DFT results

Calculations on LiOsO2Cl2 (I-4m2) with r2SCAN (remark: the magnetic order is undecided) yield a net moment of 0.02 μB/atom.
Calculations on the (01$\bar{1}$2) facet of trigonal AlLaSi$_{2}$ (No. 164) with PET-MAD yield a transition-state energy for splitting H2 by a learned potential, which relaxed the structures of 0.25 eV, an adsorption energy of whole H2 by a learned potential, which relaxed the structures of -0.21 eV and an energy of H2's fragments side by side by a learned potential, which relaxed the structures of -0.09 eV.
Calculations on orthorhombic TiRa$_{2}$O$_{4}$ (No. 63) with DD-r2SCANH with spin-orbit coupling yield a calculated band gap of 4.58 eV.
With PBEsol, we obtain for tetragonal ReZr$_{2}$H$_{6}$ (No. 139) an energy of formation of -0.37 eV/atom.
Calculations on Co7Ni3Ga4 (R3) (j: 0.0, double counting: fixed, kelvin: 600) with PBEsol+DMFT at 600 K with J = 0 eV and a fixed double counting yield a magnetic ions' share of the states at the poorer edge of the gap by DMFT, taken as 0 if there is no gap or a wide band sets it of 0.0 %.
With rev-vdW-DF2, we obtain for an isolated sheet of tetragonal SnCuO$_{2}$ (No. 99) (1 layer) (remark: doubtful) a cleavage energy of 0.26 J/m2.
With r2SCAN, we obtain for orthorhombic InCdLiO$_{3}$ (No. 44) a static permittivity of 18.1.
With r2SCAN+U+rVV10, we obtain for triclinic Fe$_{4}$Br$_{7}$F$_{3}$ (No. 1) a volume of 23.8 Å³/atom.
Calculations on K (Im-3m) (-2.4% biaxial strain in the (110) plane) with r2SCAN yield a density of states within about 0.2 eV of the Fermi level of 0.699 states/eV per atom, a mean Fermi velocity of 8.930 10⁵ m/s, a Drude plasma energy (mean over directions) of 4.285 eV, a resistivity times mean free path, ρλ (mean over directions) of 22.52 10⁻¹⁶ Ω m², an energy relative to the unstrained cell of 1.635 meV/atom and a mean in-plane stress, positive in tension of -0.157 GPa. When unstrained K (Im-3m) is measured, the plasma energy is 3.9 eV.
Calculations on tetragonal WCaBa$_{2}$O$_{6}$ (No. 87) with PBE yield a net moment of 0.00 μB/atom.
Calculations on NaSnP (P63mc) (ion: Na, by: vacancy, directions: 1) with a learned potential (on structures that it relaxed and DFT didn't) yield a migration barrier for Na by vacancies, by a learned potential of 0.56 eV.
With anisotropic Eliashberg theory in PBEsol, we obtain for B2 RuZr a superconducting temperature by anisotropic Eliashberg theory of 0.0 K.
With r2SCAN+D3(BJ), we obtain for a neutral Br antisite on the Pt site (Br$_{\mathrm{Pt}}$) in trigonal PtPBr (No. 156) (27-atom cell, from the pure elements) a defect formation energy of 1.35 eV.
With r2SCAN+rVV10, we obtain for LuGeTaO6 (P312) a volume of 11.7 Å³/atom.
Calculations on trigonal CuAuGe$_{2}$ (No. 164) (on the lattice of AuCuSn2) with PBEsol yield a density of states within about 0.2 eV of the Fermi level of 0.397 states/eV per atom, a mean Fermi velocity of 9.562 10⁵ m/s, a Drude plasma energy (mean over directions) of 7.175 eV, a Drude plasma energy (in the basal plane) of 7.562 eV, a Drude plasma energy (along c) of 6.328 eV and a resistivity times mean free path, ρλ (mean over directions) of 9.775 10⁻¹⁶ Ω m².
With r2SCAN, we obtain for cubic Pb$_{2}$Cs$_{2}$O$_{3}$ (No. 199) a density of 6.37 g/cm³, an energy above competing phases of -52 meV/atom and a cohesive energy of 3.61 eV/atom.
With HSE06, we obtain for zincblende BP (No. 216) (-3% uniaxial strain along [111]) a calculated smallest direct gap of 4.020 eV. As measured, BP (F-43m) has a smallest direct gap of 4.25 eV (film, photo- and electroreflectance).
Calculations on tetragonal BiAsO$_{4}$ (No. 141) with HSE06 yield a calculated least direct gap of 4.93 eV.
With r2SCAN, we obtain for K2PtSb2 (Cmmm) a volume of 32.1 Å³/atom.
With HSE06, we obtain for chalcostibite CuSbS$_{2}$ a calculated band gap of 1.62 eV. Experiment gives it a band gap of 1.5 eV.
With HSE06, we obtain for CaCd2As2 (P-3m1) a calculated least direct gap of 1.02 eV.
With r2SCAN+rVV10, we obtain for tetragonal Fe$_{2}$BaAs$_{2}$ (No. 139) a largest atomic moment of 2.88 μB, a magnetisation of 0.00 T, a size of the spin polarisation at Fermi level of 0.0 % and a lead of parallel spins over the best other order of -271 meV per magnetic atom. As measured, Fe2BaAs2 (I4/mmm) has an ordered moment of 0.87 μB (for Fe).
Calculations on rhombohedral NbAlMn$_{2}$O$_{6}$ (No. 146) with r2SCAN+U yield a largest atomic moment of 4.18 μB, a magnetisation of 0.00 T and a lead of parallel spins over the best other order of -31.7 meV per magnetic atom.
Calculations on TmCuNiMnO6 (R3) with r2SCAN (remark: 4f moments left out) yield a largest atomic moment of 2.47 μB, a magnetisation of 0.34 T and a lead of parallel spins over the best other order of 13 meV per magnetic atom.
With r2SCAN, we obtain for LiMgSBr (P4/nmm) an energy of formation of -1.68 eV/atom.
Calculations on GaAs with 50% GaP, doped with 10^17.25 cm⁻³ Be, grown at 600 °C with anion share 0.4 and 10^−1 bar of hydrogen, annealed at 475 °C with VASP (PBEsol with hybrid band edges) yield a log10 of the holes per cm³ of 17.22, a log10 of the solubility per cm³ of 19.03 and a supersaturation of -0.594 eV.
With HSE06, we obtain for TlBaScBr6 (Pc) a calculated band gap of 4.01 eV.
With r2SCAN, we obtain for RuO2 (P42/mnm) (+1% biaxial strain in the (001) plane) a phonon-limited resistivity at 300 K of 37.8 μΩ cm. When unstrained RuO2 (P42/mnm) is measured, the resistivity is 35.2 μΩ cm (295 K).
Calculations on tetragonal FeSrKH$_{7}$ (No. 81) (no spin) with r2SCAN yield a volume of 11.5 Å³/atom.
Calculations on GaAlP2 (R3m) (-2.4% biaxial strain in the (0001) plane) with PBEsol yield a static permittivity of 11.3.
With r2SCAN+rVV10, we obtain for defect chalcopyrite Al$_{2}$ZnSe$_{4}$ a density of 4.35 g/cm³, an energy above competing phases of -28 meV/atom and a cohesive energy of 3.83 eV/atom. In experiments on Al2ZnSe4 (I-4), the density is 4.37 g/cm³ (direct experimental density, not x-ray).
With r2SCAN+rVV10, we obtain for MnSnO2(OH)2 (Pc) a density of 4.76 g/cm³, an energy above competing phases of 47 meV/atom and a cohesive energy of 4.46 eV/atom.